Computed values

## InGeSe3 (space group P-31m)
G₀W₀@HSE06 results
least direct gap by G0W0 from HSE06: 2.14 eV
excess of the least direct gap over the band gap by G0W0 from HSE06: 0.42 eV

## HgSnF₆ (space group R-3), start: HSE06
G₀W₀@HSE06 results
least direct gap by G0W0 from HSE06: 6.85 eV
excess of the least direct gap over the band gap by G0W0 from HSE06: 0.00 eV

## SnGe₉ (space group P2₁), start: HSE06
G₀W₀@HSE06 results
least direct gap by G0W0 from HSE06: 0.42 eV
excess of the least direct gap over the band gap by G0W0 from HSE06: 0.00 eV
expt.: Ge0.9Sn0.1 (alloy, Fd-3m): smallest direct gap 0.53 eV (film, 59 nm, 82 K, photovoltage spectroscopy)

## 2H delafossite silver aluminium oxide, start: HSE06
G₀W₀@HSE06 results
least direct gap by G0W0 from HSE06: 4.44 eV
excess of the least direct gap over the band gap by G0W0 from HSE06: 1.08 eV